ZrO2 in P4_2/nmc, tetragonal, (100) facet, 5.4 Å thick layer by r2SCAN+rVV10 => computed E_g^dir 3.115 eV [lab value: ZrO2 (tetragonal, P42/nmc): smallest direct gap 5.87 eV (film, nanostructure, 5 nm layers in Al2O3 nanolaminate, Al2O3 absorption subtracted, optical transmission and reflection)]
Cd3SeTe2 in Imm2, orthorhombic by r²SCAN => computed E_g^dir 0.983 eV
TiSiC2 in P3m1, trigonal, uniaxial strain ε = +2% along [1-100] by DFT-LDA (remark: doubtful: the k-points may have missed a band edge, or a crossing of bands) => computed E_g^dir 1.048 eV
AlGaInN3 in P3m1, trigonal, -0.8% biaxial strain parallel to (0001) by DFT-LDA => computed E_g^dir 0.847 eV
CrYO3 in Pnma, orthorhombic, AFM, alternating (001) planes by AM05 => computed E_g^dir 1.092 eV
NaCl-type SrSe, +1.5% biaxial strain parallel to (001) by HSE06@PBE => computed E_g^dir 3.757 eV [lab value: unstrained SrSe (NaCl type, Fm-3m): smallest direct gap 4.47 eV (single crystal, 2 K, direct gap at X point)]
CdCl2 in R-3m, rhombohedral, 2D form, 1-layer by GGA-PBE => computed E_g^dir 3.981 eV [lab value: bulk CdCl2 (R-3m): band gap 6.4 eV (single crystal, near-normal-incidence reflectance)]
BInN2 in I-42d, tetragonal by DFT-LDA => computed E_g^dir 2.083 eV
SnPb2Se3 in I4/mmm, tetragonal by r²SCAN => computed E_g^dir 0.178 eV [lab value: SnPb2Se3 (alloy, Fm-3m): band gap 0.1 eV (film, doped, 2 K, infrared Landau-level magneto-spectroscopy)]
Pb2HfZrO6 in P4/mmm by HSE => computed E_g^dir 3.485 eV
TaAlO4 in P-4m2, tetragonal, at 12 gigapascals by GGA-PBE => computed E_g^dir 3.120 eV
InLiNCl in R3m, rhombohedral by GW (G0W0@PBE) => computed E_g^dir 1.841 eV
β-NaFeO2-type MgSiN2, +2% biaxial strain parallel to (010) by GGA-PBEsol => computed E_g^dir 4.183 eV [lab value: MgSiN2 (Pna21): smallest direct gap 6.35 eV (film, optical transmittance)]
2H-SnS2 in P-3m1, trigonal, uniaxial strain ε = -0.75% along [1-100] by r2SCAN+D3(BJ) => computed E_g^dir 2.207 eV [lab value: unstrained SnS2 (CdI2 type, P-3m1): smallest direct gap 2.88 eV (single crystal, forbidden direct transitions, optical absorption)]
C in Fd-3m, +0.8% uniaxial strain along [001] by GGA-PBE => computed E_g^dir 5.524 eV [lab value: unstrained C (diamond, Fd-3m): smallest direct gap 7.12 eV (single crystal, 133 K, reflectance)]
cubic CsGeCl3 by HSE06@PBE => computed E_g^dir 1.699 eV
ZB GaAs, at 2 gigapascals by GW (G0W0@PBE) => computed E_g^dir 1.454 eV [lab value: GaAs (F-43m) at ambient pressure: band gap 1.4 eV (300 K)]
Sb2Ge3O9 in P6_3/m, hexagonal, 2D form, 1-layer by HSE06@PBE => computed E_g^dir 5.645 eV
brucite MgH2O2 in P-3m1, +2% biaxial strain in the (0001) plane by GW (G0W0@LDA) => computed E_g^dir 7.400 eV
B2NP in P-4m2 by GGA-PBE => computed E_g^dir 0.524 eV
Nowotny–Juza ZnLiP, at 3 gigapascals by GW (G0W0@PBE) => computed E_g^dir 2.678 eV
CaAl2SnO6 in R32, at 15 GPa by PBE0@PBE => computed E_g^dir 3.691 eV
AuNaC2N2 in R-3, rhombohedral, -1% biaxial strain parallel to (0001) by r²SCAN => computed E_g^dir 1.635 eV
half-Heusler CoZrSb by HSEsol => computed E_g^dir 2.553 eV
AlPb2TaO6 in Pmm2, on the lattice of ScPb2TaO6 by HSE => computed E_g^dir 3.759 eV
CuLi2Cl3 in P-3m1, trigonal, at 6 gigapascals by PBEsol0 => computed E_g^dir 5.773 eV
CaF2 in Fm-3m, cubic, +4.5% (001) biaxial strain, out-of-plane dimension fixed by PBE0@PBE => computed E_g^dir 9.815 eV [lab value: unstrained CaF2 (fluorite, Fm-3m): smallest direct gap 11.7 eV (single crystal, Γ15-Γ1 interband transition, above exciton peak, reflection spectra)]
Ta2O5 in Cmmm by GGA-PBE => computed E_g^dir 2.830 eV [lab value: Ta2O5 (Amm2): band gap 4.0 eV (powder, diffuse reflectance)]
AlInScN3 in P3m1, trigonal, +3% strain along the [0001] axis, no transverse cell relaxation by GW (G0W0@PBEsol) => computed E_g^dir 3.220 eV
FeAs2 in Pnnm, at 10 GPa by HSE => computed E_g^dir 1.665 eV
α-PbO2-type GeO2 by GGA-PBEsol => computed E_g^dir 1.447 eV [lab value: GeO2 (rutile, P42/mnm): band gap 4.68 eV]
hexagonal diamond Si by GW (G0W0@PBE) => computed E_g^dir 1.650 eV [lab value: Si (phase not stated): smallest direct gap 3.4 eV (4 K)]